Calculated properties

* AgIBr4 (space group C2/c): r²SCAN+rVV10 volume 32.6 Å3/atom
* CoCu11Sr3RbO16 (space group Cm): HSE06 volume 14.2 Å3/atom
* Ti3W2O12 (space group Pbcn): r²SCAN volume 16.4 Å3/atom
* LaPb2BiO6 (space group R-3): r²SCAN volume 16.6 Å3/atom
* TaMoS4 (tantalum molybdenum sulfide) (space group P1): r²SCAN+D3(BJ) volume 18.5 Å3/atom
* CsUSe2F (space group P21/m): r²SCAN+rVV10 volume 31.8 Å3/atom
* Pb2CdS3 (lead cadmium sulfide) (space group I4/mmm), (110) plane strained biaxially by +1.5%: SevenNet-0 (machine-learned potential) volume 26.1 Å3/atom
* hexagonal YSF: PBEsol volume 19.3 Å3/atom; vs experiment: volume = 19.88 Å³/atom (diffraction)
* orthorhombic Ruddlesden–Popper Ni3La4O10 (space group Cmce): LDA volume 11.3 Å3/atom; vs experiment: volume = 12.16 Å³/atom (diffraction)
* B3 CaTe: TM volume 43.7 Å3/atom; vs experiment: CaTe (Fm-3m): volume = 31.93 Å³/atom (diffraction)
* CuAl3O6 (copper aluminum oxide) (space group R32): r²SCAN volume 8.7 Å3/atom
* IrCu2Al intermetallic (space group I4/mmm): r²SCAN+rVV10 volume 12.7 Å3/atom
* SnRbSe2S (space group P-1): r²SCAN+rVV10 volume 30.1 Å3/atom
* La7Nb16N32 (lanthanum niobium nitride) (space group Cm): r²SCAN volume 12.7 Å3/atom
* Fe5B2Si (space group I4/mcm), +1.6% uniaxial strain along [100]: MACE-MPA-0 (machine-learned potential) volume 9.6 Å3/atom
* Cd0.257Zn0.743Te (space group F-43m), random alloy: r²SCAN+rVV10 volume 29.7 Å3/atom
* CS14 (space group R-3m): r²SCAN+D3(BJ) volume 25.4 Å3/atom; vs experiment: volume = 25.30 Å³/atom (diffraction)
* Li3NbO4 (lithium niobium oxide) (space group I-42m): HSE06 volume 11.4 Å3/atom; vs experiment: Li3NbO4 (C2/m): volume = 9.48 Å³/atom (300 K, diffraction)
* InGa3P4 (indium gallium phosphide) (space group P3m1), (10-10) plane strained biaxially by -3%: GFN1-xTB (tight binding) volume 22.3 Å3/atom
* Ta3C2S (space group P63/mmc): r²SCAN volume 12.5 Å3/atom
* TiPtS2Se2 (space group P-3m1), at 3 GPa: GFN1-xTB (tight binding) (remark: doubtful: it relaxed to a cell whose proportions differ from the given one's by over 8%) volume 17.0 Å3/atom
* HfNb2Zn intermetallic (space group P4/mmm): r²SCAN volume 17.9 Å3/atom
* Ca7Sb3N2 (space group I4/mmm): r²SCAN+rVV10 volume 24.4 Å3/atom
* MgFeCr4O8 (magnesium iron chromium oxide) (space group F-43m): r²SCAN volume 10.4 Å3/atom
* cubic Laves phase Pt2Gd: PBE volume 19.2 Å3/atom; vs experiment: volume = 18.54 Å³/atom (diffraction)
* Ir4SnSi3 (iridium tin silicide) (space group Pm): r²SCAN volume 15.6 Å3/atom
* BaSrCaSeO6 (space group F-43m): r²SCAN volume 13.3 Å3/atom
* AlZnSbSe (space group R3m): HSE06+D3 volume 25.3 Å3/atom
* TaPt5 intermetallic (space group P2/m): r²SCAN volume 15.5 Å3/atom
* CoCu intermetallic (space group R-3m), P = 2 GPa: MEAM (force field) volume 11.5 Å3/atom
* beta-SnS: r²SCAN volume 24.7 Å3/atom; vs experiment: SnS (Pnma): volume = 24.31 Å³/atom (diffraction)
* TiV2Ir intermetallic (space group P42/mmc): LAK volume 14.5 Å3/atom